Computed values

molybdenum trioxide (100) (Pnma) covered by Sr$_{3}$As$_{4}$(010) (Fdd2); r2SCAN+rVV10; interface separation energy: 1.00 J/m2; shortest nearest-neighbour distance across the interface: 2.42 angstrom; interfacial dipole shift: -3.06 eV
SrTiO3 [P21/m]; r²SCAN; mean atomic volume: 16.3 Å3/atom [lab value: SrTiO3 (Pm-3m): volume = 11.91 Å³/atom (diffraction)]
La$_{2}$Ni$_{4}$AlSi$_{3}$ [P4mm]; r²SCAN; enthalpy of formation: -0.70 eV per atom
Ba$_{5}$Sr$_{6}$ [Immm]; r²SCAN; magnetic moment per atom: 0.01 μB per atom
Ni2W(CN)8 [I4/mcm], Ni and W on each other's sites, charge: 0; r²SCAN; energy cost of swapping two nearby atoms: 3.24 eV
Zr2CoGa [P21/m], (010) surface, 7.5 Å film; r2SCAN+rVV10; work function φ: 3.96 eV
Al$_{2}$SiO$_{5}$ [Pnnm], silicon-site boron (B$_\text{Si}$); r2SCAN with HSE06 band edges; zero-phonon energy for electron capture at a centre of charge 0: 4.59 eV; relaxation energy E$_{rel}$ (electron capture, initial charge 0): 1.69 eV; average phonon energy ⟨ħω⟩ for electron trapping at a defect of charge 0: 83 meV; Huang–Rhys factor (lower bound) for electron capture in the 0 charge state: 20.2; classical NMP barrier (e⁻ capture, initial charge state 0): 1.25 eV; luminescence peak if a centre of charge 0 captures an electron radiatively: 2.90 eV
paraelectric SbSI [Pnma]; r2SCAN+rVV10 and r2SCAN; electron Fröhlich parameter α$_{e}$: 1.92; electron polaron binding energy E$_{p}$: 29 meV; electron-polaron mass m$_{pol}$: 0.57 m₀; Fröhlich polaron coupling constant for holes: 2.62; hole polaron binding energy: 41 meV; polaron mass for holes: 1.5 m₀
LaRh$_{5}$As$_{2}$ [Immm]; r²SCAN; bulk elastic modulus: 177 GPa
LiO$_{8}$ [Cm], shear strain of +4.5% between the [010] and [100] directions; PBEsol (remark: doubtful: the cells may differ in a second way, such as a distortion that only some of them made, so their differences needn't come from the stated change); density of states N(E) averaged over approximately E$_{F}$ ± 0.2 eV: 0.290 states/eV per atom; strain energy per atom: 1.728 meV atom⁻¹; shear stress τ: 1.170 GPa
kesterite-type CZGS, (110) biaxial strain, ε = +3%; PBEsol (remark: without LO-TO splitting); highest phonon wavenumber at q = 0 (without LO–TO splitting): 347 cm⁻¹
MoP$_{2}$ [Pa$\bar{3}$]; HSE06; enthalpy of formation: 0.12 eV per atom
Pr$_{2}$Ti$_{2}$O$_{5}$S$_{2}$ [I4/mmm], electrons; r2SCAN + spin-orbit coupling (remark: The undoped crystal's own electrons and holes change the coefficient by 10 μV/K or more up to 10¹⁸ per cm³ at 900 K, and the second set's often at heavier doping and lower temperature too. Those values hang on the gap, and on giving electrons and holes the same relaxation time. r2SCAN usually makes a gap too narrow. In the DFT code and without spin-orbit coupling, HSE06 gives these bands a gap of 2.05 eV); peak thermoelectric power factor per relaxation time at 300 K: 9.4 ×10¹⁰ W/(m K² s); peak thermoelectric power factor per relaxation time at 600 K: 18 ×10¹⁰ W/(m K² s); peak thermoelectric power factor per relaxation time at 900 K: 26 ×10¹⁰ W/(m K² s)
SnCd₂SiSb₄ [I4̄2m]; PBEsol+D3(BJ) (remark: doubtful: it includes the strain energy of another functional's geometry); enthalpy of formation: 0.16 eV per atom
Bi$_{2}$CuIrO$_{8}$ [Cmmm], calculated at 600 K; r²SCAN (remark: metallic, and in good metals electrons carry most of the heat; the lattice part leaves out scattering by electrons, so may be too high); lattice thermal conductivity κ$_{L}$ in the a direction: 3.3 W/m-K; b-direction phonon thermal conductivity k$_{ph}$: 3.2 W/m-K; lattice part of the thermal conductivity along c: 2.8 W/m-K
Sc$_{5}$AgSe$_{8}$ [F$\bar{4}$3m]; SCAN+rVV10; mean atomic volume: 25.0 Å3/atom